DFT (PBEsol) gives HfPtSi in Pnma (remark: without LO-TO splitting) a highest phonon wavenumber at q = 0 (without LO–TO splitting) of 400 cm^-1.
HSE06@PBE predicts that Cs2PbO3 in Cmcm has a computed band gap of 3.0 eV.
PET-MAD-S 1.6 (machine-learned potential) gives Pd2AuInSn in P3m1 a wavenumber of the lowest-lying optical phonon at the Brillouin zone centre (negative if imaginary) of 55.71 cm^-1.
DFT (PBE) gives Pt2Ga3 in P-3m1 an electronic DOS in a window of about ±0.2 eV centered on the Fermi energy of 0.228 states/eV per atom.
DFT (PBEsol) gives the (100) α-cristobalite-like carbon dioxide surface in P41212 (6.0 Å film) a surface ionization energy of 8.3 eV.
DFT (PBE) predicts that CsNdTe2 in P63/mmc (remark: 4f moments left out) has a magnetic moment of 0.0 μ_B/atom.
PBE+D3(BJ) gives the (10-10) ordered Ge0.75Sn0.25 surface in P-3m1 (14.4 Å film, hydrogen-capped) (remark: doubtful: it includes the strain energy of another functional's geometry) a surface formation energy with respect to the bulk and H2 molecules of 0.483 J m⁻².
HSE06@PBE predicts that rock-salt potassium fluoride has a computed band gap of 8.4 eV. Experiment gives KF (Fm-3m) a band gap of 10.8 eV.